Q: What does DFT (r2SCAN) give for scheelite-type barium molybdate?
A: The static dielectric constant ε_0 is 9.
Experiment gives BaMoO4 (I41/a) a static permittivity of 9.84 (microwave dielectric measurement).

Task: estimate the DFT (r2SCAN) result for TiNa2O3 [C2/c, #15].
Answer: static dielectric constant ε_0 10

Task: estimate the DFT (r2SCAN) result for CaBiO2Cl [P21/m].
Answer: static dielectric constant ε_0 13

Q: What does DFT (r2SCAN) give for AlPd2Zr2Sb [I-42d, #122]?
A: The static dielectric constant ε_0 is 23.

Q: What does DFT (PBEsol) give for Be3MgSe4 [P63mc, #186]?
A: The static dielectric constant ε_0 is 8.

Task: estimate the DFT (PBEsol) result for α-lithium nitride (remark: doubtful).
Answer: static dielectric constant ε_0 11
Measurements on Li3N (P6/mmm) find a static permittivity of 6 (along c, infrared reflectivity).

Task: estimate the DFT (r2SCAN) result for Y3SbO3 [C2/m, #12].
Answer: static dielectric constant ε_0 24

Q: What does DFT (PBEsol) give for SnMgNa2SSe3 [Cm, #8] (remark: doubtful)?
A: The static dielectric constant ε_0 is 7.